DFT results

With HISS+SOC, we obtain for Cd₅S₂SeTe₂(010) surface (Cm) (4.3 Å film) a computed E_g of 3.13 eV.

Calculations on a randomly substituted solid solution of SrY₀.₅In₁.₅O₄ (Pnma) with HSE06 yield a computed E_g of 3.94 eV.

In experiments on GeTe (R3m), the optical gap is 0.8 eV (crystalline, approximate absorption edge, probably Burstein-shifted above the true gap). Calculations on α-GeTe (R3m) with r2SCAN0 yield a computed E_g of 1.28 eV.

With HSE06, we obtain for Mg₄TeS₃ (Amm2) a computed E_g of 2.97 eV.

Calculations on ZnPt₃ (Fmmm) with HSE06 yield a computed E_g of 0.00 eV.

With r²SCAN, we obtain for Zn₂PdHf₂ (P4/mbm) a computed E_g of 0.00 eV.

In experiments on PrVO4 (I41/amd), the band gap is 3.06 eV (optical absorption). With HSE06, we obtain for PrVO4 (I41/amd) (remark: 4f levels left out) a computed E_g of 4.53 eV.

Calculations on WBi₂O₆ (Aea2) (-4.5% biaxial strain in the (001) plane, other dimensions held) with PBEsol yield a computed E_g of 1.52 eV.

With HSE06, we obtain for PaRbOS₂ (P2₁/m) a computed E_g of 3.48 eV.

With HSE06, we obtain for TmBi2O4I (P4/mmm) (remark: 4f levels left out) a computed E_g of 2.22 eV.

With r²SCAN, we obtain for Ba₂PdAs₂O₈ (C2/m) a computed E_g of 2.00 eV.

Calculations on Sn₄CuLiScHf (Pmm2) with AM05 yield a computed E_g of 0.00 eV.

With HSE06, we obtain for IrNi₁₂Co₃ (P4/mmm) a computed E_g of 0.00 eV.

Calculations on HgKRbTe (I4̄m2) with PBEsol+D3 yield a computed E_g of 1.79 eV.

With HSE06, we obtain for C₁₁H₁₆ClN₃O₆S₂ (P1̄) a computed E_g of 4.22 eV.

With HSE06, we obtain for InAl5P3Sb3 (P3m1) (+1.6% biaxial strain in the (0001) plane, other dimensions held) a computed E_g of 0.24 eV.

With PBEsol, we obtain for Al2Zr2Se3S3 (Pm) (on the lattice of Sc2Zr2Se3S3) a computed E_g of 0.00 eV.

With r2SCAN+U, we obtain for Ca3Mn2Ir2O12 (P1) a computed E_g of 0.00 eV.

Calculations on La₃NPSb(110) surface (P2₁/m) (11.5 Å film) with HSE06 yield a computed E_g of 0.85 eV.

With PBEsol, we obtain for AuBiF₆ (Fm3̄m) (remark: doubtful: a missing or small moment may come from starting with too little spin, or none) a computed E_g of 0.00 eV.

With evGW0@r2SCAN, we obtain for Ga₃Al₂N₄P (Imm2) a computed E_g of 1.58 eV.

With PBEsol+SOC, we obtain for YbPt5 (Cm) (remark: 4f levels left out) a computed E_g of 0.00 eV.

Calculations on Cd₃RbCl₇ (C2/m) with HSE06 yield a computed E_g of 3.99 eV.

Calculations on MnY₂SbO₇ (Imma) with HSE06 yield a computed E_g of 1.79 eV.